At the r²SCAN+rVV10 level, tetragonal CrBO₄ (I-4, tetragonal) (remark: doubtful) shows a hole effective mass (harmonic mean over directions) of 3.462 m_0.
According to r²SCAN, tetragonal EuPtAs (I4₁md, tetragonal) has a volume per atom of 22 Å3/atom.
According to HSE, tetragonal Ag₂RhF₆ (P4₂/mnm, tetragonal) has a computed Eg (direct) of 0.96 eV.
At the HSE level, the (010) surface of Ba2GeP2 (P21/c) (ending in Ba over Ba and 2 P, from the bulk band edges) shows a surface EA of 1.7 eV.
At the r²SCAN+rVV10 level, monoclinic CaY₅As₆ (C2/m, monoclinic) shows a principal component of the electric field gradient at the calcium site of -0.03 ×10²¹ V/m².
According to r²SCAN+rVV10, monoclinic CH₄LiN₃ (lithium guanidinate) (P2₁/c, monoclinic) has a b-axis hole mass mh,b of 4.3 m_0, an a-axis hole mass mh,a of 5.9 m_0 and an effective mass of holes along c* of 28 m_0.
At the r²SCAN+rVV10 level, a film of tetragonal WSi₂(001) on cubic TaN(100) shows a work of separation (WoS) of 3.43 J m-2, a minimum interfacial distance of 1.78 angstrom and a Φ(WSi₂) − Φ(TaN) of 1.52 eV.
At the r²SCAN+rVV10 level, rhombohedral Cs₄LaAc₃Te₈ (R-3m, rhombohedral) shows a principal component of the electric field gradient at the lanthanum site of 1.93 ×10²¹ V/m², an electric field gradient asymmetry η at the lanthanum nucleus of 0.00, a magnitude of CQ(La) of 9.61 MHz, a position of the highest-frequency peak in the lanthanum NQR spectrum of 2.06 MHz, a principal component of the electric field gradient at the actinium site of 5.80 ×10²¹ V/m² and an electric field gradient asymmetry η at the actinium nucleus of 0.21.
According to r²SCAN, a (001)-oriented tetragonal TmFe₂Si₂ surface (I4/mmm, tetragonal) (outermost layer a half-occupied layer of Tm, subsurface Si) has a mean of the two principal surface stresses (tension positive) of 1.8 N/m.
At the r²SCAN level, rhombohedral Ga₇PAs₆ (R3m, rhombohedral) shows an enthalpy of formation of -0.5 eV atom⁻¹.
At the MEAM (force field) level, VPt (P4/mmm) (+1% biaxial strain in the (001) plane) shows a volume per atom of 14 Å3/atom. Measurements on unstrained VPt (P4/mmm) find a volume of 14.08 Å³/atom (diffraction).
According to r²SCAN + spin-orbit coupling, p-type carriers in orthorhombic KMnO₄ (potassium permanganate) (Pnma, orthorhombic) (remark: The holes are so heavy that they may hop rather than move in bands, which the calculation assumes) has a peak τ-scaled power factor σS²/τ at room temperature of 10 ×10¹⁰ W/(m K² s), a peak τ-scaled power factor σS²/τ at 600 K of 13 ×10¹⁰ W/(m K² s) and a peak τ-scaled power factor σS²/τ at 900 K of 13 ×10¹⁰ W/(m K² s).
According to r²SCAN, Sc5Zr7Ni8Cu4Sn12 (Cm) has a shear modulus of elasticity of 67 GPa and a modulus of elasticity in tension of 168 GPa.
According to RPA@r²SCAN, TaWNbC3 (P3m1) has an enthalpy of formation of -0.4 eV atom⁻¹.
At the r²SCAN level, rhombohedral GaAl₃BAs₅ (R3m, rhombohedral) shows a hole effective mass (harmonic mean over directions) of 0.180 m_0.
According to r²SCAN, ZrSc2Pt3Pd3In3 (Imm2) (+2% biaxial strain in the (100) plane, other dimensions held) has an average nearest-neighbor distance of 2.850 angstrom, a min. Pt–1NN distance of 2.826 angstrom and a maximum first-shell bond length around platinum of 2.923 angstrom.
At the r²SCAN level, CsCeF6 (P42/m) shows a net magnetic moment μ of 0.1 Bohr magnetons per atom.
According to r²SCAN, a (001)-oriented monoclinic SrLaMgRuO₆ surface (Pc, monoclinic) (remark: may be polar) has a surface energy σ of 1.4 J m-2.
At the r²SCAN level, hexagonal Dy₃(SeO₃)₄F (P6₃mc, hexagonal) shows a bulk modulus B of 57 GPa.
At the HSE level, tetragonal BeAg₂GeTe₄ (I-42m, tetragonal) shows an enthalpy of formation of -0.2 eV atom⁻¹.
According to r²SCAN+rVV10, trigonal Ca₄Bi₂O₉ (P-3c1, trigonal) has a largest longitudinal-mode acousto-optic figure of merit of 0.54 10⁻¹⁵ s³/kg, a maximum n⁷p²/(ρv) for Brillouin scattering of 23.9 10⁻⁹ m² s/kg, a pressure coefficient of the mean refractive index of -0.62 10⁻³ per GPa and a max. stress optical coefficient (SOC) of 5.87 per TPa.
According to r²SCAN + spin-orbit coupling, TlTbS2 (R-3m) has an a-axis Seebeck coefficient αa (undoped, T = 900 K) of 251 uV/K and an undoped c-axis Seebeck coefficient at 900 K of 632 uV/K.
At the r²SCAN+rVV10 level, glassy silicon magnesium aluminum oxide (Mg/(Si+Mg+Al) = 0.27, Al/(Si+Mg+Al) = 0.23) (remark: a learned potential made the glass) shows a k_min(300 K) in the Cahill-Pohl model of 1.2 W/(m K), a high-T Cahill-Watson-Pohl minimum thermal conductivity of 1.4 W/(m K), a vL of 6.57 km s⁻¹ and a transverse acoustic velocity of 3.70 km s⁻¹.
According to GGA-PBEsol, TiCo5 (Cm) (remark: without LO-TO splitting) has a top zone-centre optical mode of 293 1/cm.